Computed values

## AlPuO3 (Pm-3m)
DFT (r2SCAN) results
enthalpy of formation: -3.41 eV per atom

## D023 ZrAl₃ (I4/mmm)
rVV10 results
enthalpy of formation: -0.48 eV per atom
experiment: formation enthalpy = -206 kJ/mol (at 298 K, by solution calorimetry)

## In₂Hf₂O₇ (C2/m)
MACE-MPA-0 (machine-learned potential) results
enthalpy of formation: -2.68 eV per atom

## Tl3CeBi3Se8 (R-3m)
r2SCAN+rVV10 results
enthalpy of formation: -0.75 eV per atom

## chalcopyrite LiGaTe₂ (I4̄2d)
B3LYP results
enthalpy of formation: -0.82 eV per atom

## Cu2SnO2 (C2/c)
DFT (r2SCAN) results
enthalpy of formation: -0.82 eV per atom

## RuRhPt₄ (P4/mmm)
DFT (r2SCAN) results
enthalpy of formation: -0.02 eV per atom

## In₂SSeTe (P2₁/m)
SCAN results
remark: doubtful: it includes the strain energy of another functional's geometry
enthalpy of formation: -0.50 eV per atom

## Ni₉GaB₈ (Cmcm)
DFT (r2SCAN) results
enthalpy of formation: -0.24 eV per atom

## AlB2-type ErSi₂
DFT-LDA results
enthalpy of formation: -0.58 eV per atom

## Nd₂PmIn₃Te₆ (C2/m)
r2SCAN+rVV10 results
enthalpy of formation: -1.16 eV per atom

## C20H13IO2S (P-1)
r2SCAN+rVV10 results
enthalpy of formation: -0.01 eV per atom

## As₂O₂S (P1)
r2SCAN+rVV10 results
enthalpy of formation: -0.91 eV per atom

## RbCuSe (P6₃/mmc)
DFT-LDA results
enthalpy of formation: -0.68 eV per atom

## monoclinic GaTe (C2/m)
r2SCAN+rVV10 results
enthalpy of formation: -0.42 eV per atom
experiment: formation enthalpy = -78 kJ/mol (298 K, calorimetry)

## BaFe2GeSe6 (P4212)
r2SCAN+rVV10 results
enthalpy of formation: -0.77 eV per atom

## GeNbSbO₅ (Cmcm)
r2SCAN+rVV10 results
enthalpy of formation: -1.96 eV per atom

## Ra2GdNpO6 (Fm-3m)
r2SCAN+U results
enthalpy of formation: -3.37 eV per atom

## BaCaZnBi₂ (Cmc2₁)
r2SCAN+rVV10 results
enthalpy of formation: -0.89 eV per atom

## pyrochlore Yb₂Ti₂O₇
rVV10 results
enthalpy of formation: -3.30 eV per atom

## C40 NbSi₂ (P6₂22)
PET-MAD (a learned potential that was trained on r2SCAN), at its own relaxed structure and not DFT's results
enthalpy of formation: -0.53 eV per atom
experiment: formation enthalpy = -138 kJ/mol (298 K)

## Ba₂NiLi (R3m)
vdW-DF-C09 results
enthalpy of formation: 0.15 eV per atom

## ZnNi₃O₄ (Pm3̄n)
DFT (r2SCAN) results
enthalpy of formation: -1.12 eV per atom

## Sc₅MgAg₆ (Immm)
DFT (r2SCAN) results
enthalpy of formation: -0.26 eV per atom